Simulation summary

| crystal | symmetry | system | theory | remark | result | measured |
|---|---|---|---|---|---|---|
| URh2Si2 | P4/nmm | - | DFT-r2SCAN | - | magnetic moment per atom 0.51 μB/atom | - |
| cubic germanium nitride | I-43d | - | DFT-PBEsol | - | mean electronic dielectric constant ε∞ 5.819; static refractive index n(0) averaged over directions 2.412; refractive index difference ne − no 0.000 | Ge3N4 (Fd-3m): refractive index = 2.4 (Brillouin scattering combined with laser ultrasonics) |
| tetragonal BaRhAsF | P4/nmm | - | DFT-r2SCAN | - | unscreened Drude plasma frequency ħω_p 3.16 eV; smallest principal Drude plasma energy ħω_p 0.12 eV; opaque-surface solar absorptance α_sol 64 %; T_vis of a 10 nm film 43 %; mean imaginary dielectric constant ε₂ due to interband transitions at wavelengths of 800 to 2500 nm 4.8 | - |
| trigonal Zr2N2Se | P-3m1 | - | DFT-r2SCAN | - | lowest zone-centre optic mode frequency (negative when imaginary) 126.7 cm⁻¹; κl,avg (300 K) 16.37 W m⁻¹ K⁻¹; κ_lat ⊥ c at room temperature 18.98 W m⁻¹ K⁻¹; c-axis lattice thermal conductivity at room temperature 11.15 W m⁻¹ K⁻¹; isotropic average of the lattice thermal conductivity tensor at room temperature in the absence of isotopic disorder 17.72 W m⁻¹ K⁻¹ | - |
| C34H42Si4 | P-1 | - | DFT-HSE06 | - | calculated minimum vertical gap between the valence and conduction bands 1.85 eV; calculated fundamental gap including spin–orbit effects 1.75 eV | - |
| YNiF5 | C2/c | - | r²SCAN+U shifted to the HSE06 gap | - | refractive index for 589 nm light polarised parallel to the c-axis 1.48; refractive index at 589 nm for light polarized along b 1.48; index of refraction for 589 nm light polarized perpendicular to the bc-plane 1.51 | - |
| tetragonal CaNiCoF6 (calcium nickel cobalt fluoride) | P42nm | (1 0 0) slab, terminated by 2 F over F, from the bulk band edges | DFT-HSE06 | - | conduction band minimum below the vacuum level 2.96 eV | - |
| NSe2 | P1 | - | r²SCAN and r²SCAN+rVV10 | signs depend on the cell's orientation | r42 -0.21 pm/V; r11 -0.16 pm/V; r13 -0.12 pm/V; r62 -0.10 pm/V; r23 -0.04 pm/V; r21 -0.02 pm/V | - |
| tetragonal BaAg4Sb2 (barium silver antimonide) | P42/mnm | - | DFT-r2SCAN | - | per-atom electron population of the occupied Sb(5p) states 4.3; EF-referenced center of mass of the occupied Sb 5p partial DOS -2.54 eV | - |
| tetragonal C5H4CuO4 | P41212 | - | r²SCAN+rVV10 | - | me* in the ab plane 15 m_0 | - |
| La2Ga4Al3 | Cmce | - | DFT-r2SCAN | - | per-atom electron population of the occupied Ga(4p) states 2.0; EF-referenced center of mass of the occupied Ga 4p partial DOS -2.77 eV; per-atom electron population of the occupied Al(3p) states 2.0; EF-referenced center of mass of the occupied Al 3p partial DOS -3.48 eV | - |
| Ba2V2Te2O11 | P21/m | (100) surface, ending in 2 O over 2 Ba, from the bulk band edges | DFT-HSE06 | - | conduction band minimum below the vacuum level 1.88 eV | - |
| calcite (calcium carbonate) | - | - | DFT-r2SCAN | - | shear modulus 33.4 GPa; E 88.4 GPa; Poisson's ratio 0.32; density 2.71 g/cm³; B 79.3 GPa; Ranganathan–Ostoja-Starzewski anisotropy index 1.9 | shear modulus = 31.81 GPa (calcite, 298 K, Hill average of single-crystal stiffnesses, ultrasonic pulse), Young's modulus = 88.3 GPa (polycrystal, 298 K, pressed powder compact, extrapolated to zero porosity, four-point beam flexure), Poisson's ratio = 0.317 (calcite), density = 2.71 g/cm³ (calcite, at STP), bulk modulus = 70.2 GPa (calcite, isotropic polycrystalline average) |
| Ac3MnAlS7 | P63 | - | DFT-r2SCAN | - | nearest-neighbour bond length d(Al–S) 2.21 Å; nearest-neighbour bond length d(Mn–S) 2.60 Å; nearest-neighbour bond length d(Ac–S) 2.97 Å | - |
| BeInAlTeSe3 | P1 | at 6 GPa | PET-OMat-S+D3(BJ) (machine-learned potential) | - | average volume per atom 22.6 A^3/atom | - |
| HfO2 | Pca21 | interstitial Pd, in the growth that favours it most | r²SCAN with HSE06 band edges | further charges may be stable | E_f(q = +4, EF = E_VBM) -2.17 eV; E_f(q = +3, EF = E_VBM) -0.88 eV; E_f(q = +2, EF = E_VBM) 0.23 eV; E_f(q = +1, EF = E_VBM) 2.70 eV; E_f(q = 0, EF = E_VBM) 5.48 eV; E_f(q = -1, EF = E_VBM) 10.32 eV | - |
| tetragonal Ba2PdZn3Sn4 intermetallic | P-4m2 | - | DFT-r2SCAN | - | E_form -0.52 eV per atom | - |
| WRh9Ga2 | P4/mmm | - | DFT-r2SCAN | - | density of states at the Fermi level 0.91 per eV per atom | - |
| HfPd5Cu2 | I4/mmm | - | DFT-r2SCAN | - | mean imaginary dielectric constant ε₂ due to interband transitions at wavelengths of 800 to 2500 nm 43 | - |
| a-C86H14 (mass density 2.292 g cm⁻³) | - | - | r²SCAN+rVV10 | a learned potential made the glass; this method failed its lab check; its conductivities tend to be low | 100 K thermal conductivity by the Allen-Feldman (AF) method 0.432 W m⁻¹ K⁻¹; 150 K thermal conductivity by the Allen-Feldman (AF) method 0.764 W m⁻¹ K⁻¹; 200 K thermal conductivity by the Allen-Feldman (AF) method 1.09 W m⁻¹ K⁻¹; 250 K thermal conductivity by the Allen-Feldman (AF) method 1.37 W m⁻¹ K⁻¹; 400 K thermal conductivity by the Allen-Feldman (AF) method 1.99 W m⁻¹ K⁻¹; 500 K thermal conductivity by the Allen-Feldman (AF) method 2.24 W m⁻¹ K⁻¹ | - |
| monoclinic Ba3Pd4Sn2 intermetallic | C2/m | - | DFT-r2SCAN | - | DOS at EF with SOC 0.57 per eV per atom | - |
| tetragonal CsNaTe (cesium sodium telluride) | P4/nmm | I_Te, in the growth limit that most favours this defect | r²SCAN+rVV10 with HSE06 band edges | - | E_f(q = +1, EF = E_VBM) -1.75 eV; E_f(q = 0, EF = E_VBM) 1.08 eV | - |
| monoclinic InSbS3 | C2/m | (100) plane strained biaxially by +1% | PET-MAD-S 1.6+D3(BJ) (machine-learned potential) | without LO-TO splitting | top zone-centre optical mode 317 cm⁻¹ | - |
| KInTe2 | I4/mcm | at 300 K | r²SCAN+rVV10 | - | phonon frequency below which 50% of the heat is carried for a grain size of 100 nm 41 cm⁻¹; phonon frequency below which 90% of the heat is carried for a grain size of 100 nm 113 cm⁻¹ | - |
| tetragonal PdInTaO6 (palladium indium tantalum oxide) | P42nm | - | DFT-r2SCAN | - | u_rms of O along c at 298 K 0.067 Å; u_rms of O perpendicular to c at 298 K 0.081 Å | - |
| rhombohedral calcium ruthenium trioxide | R-3 | - | DFT-r2SCAN | - | per-atom electron population of the occupied Ru(4d) states 5.9; occupied Ru 4d band center relative to the valence band maximum -3.78 eV; per-atom electron population of the occupied O(2p) states 5.0; occupied O 2p band center relative to the valence band maximum -4.43 eV | - |
| monoclinic Cu2HgSnTe2Se2 | C2 | CB electrons | r²SCAN + spin-orbit coupling | The undoped crystal's own electrons and holes change the coefficient by 10 μV/K or more up to 10¹⁹ per cm³ at 300 K, up to 10¹⁹ at 600 K and up to 10²⁰ at 900 K, and the second set's often at heavier doping and lower temperature too. Those values hang on the overlap, and on giving electrons and holes the same relaxation time. r2SCAN can close a real gap. HSE06 gives these bands a gap of 0.27 eV | maximum PF/τ at room temperature 3.7 ×10¹⁰ W/(m K² s); maximum PF/τ at 600 K 11 ×10¹⁰ W/(m K² s); maximum PF/τ at 900 K 19 ×10¹⁰ W/(m K² s) | - |
| orthorhombic Sr3CaMnTi3O12 | Pma2 | - | r²SCAN+U | - | magnetic moment per atom 0.00 μB/atom | - |
| YPt2 on GaN(0001) | - | - | DFT-r2SCAN | - | interfacial energy per unit area (γ_int) 0.98 J m⁻² | - |
| monoclinic Ba3U4O12 (barium uranium oxide) | C2/m | - | r²SCAN+U | - | nearest-neighbour bond length d(U–O) 2.14 Å; nearest-neighbour bond length d(Ba–O) 2.79 Å | - |
| trigonal Na3Li4Sn2 intermetallic | P-3m1 | 119Sn Mössbauer resonance | DFT-r2SCAN | - | δ(Sn) relative to CaSnO3 or SnO2 1.90 mm/s; quadrupolar splitting for Sn 0.05 mm/s; electric field gradient Vzz at Sn -0.60 ×10²¹ V/m²; Sn-site field-gradient asymmetry parameter 0.00 | - |
| tetragonal RhPt2Ag intermetallic | P4/mmm | - | DFT-r2SCAN | - | worst-axis resistivity scaling figure of merit ρ0 × λ 11.8 ×10⁻¹⁶ Ω m²; transport spin polarization Pt 9 % | - |